DFT results

Crystal  Symmetry  System  Theory  PM-phase electronic gap within DMFT [eV]  Largest long-time local moment (z component, paramagnetic DMFT) [μ_B]  expt.
NiO  Fm-3m  double counting: following, bands: r2scan, kelvin: 600  r2SCAN+DMFT at 600 K, paramagnetic  4.96  1.88  NiO (rocksalt (cubic), Fm-3m): band gap = 4.3 eV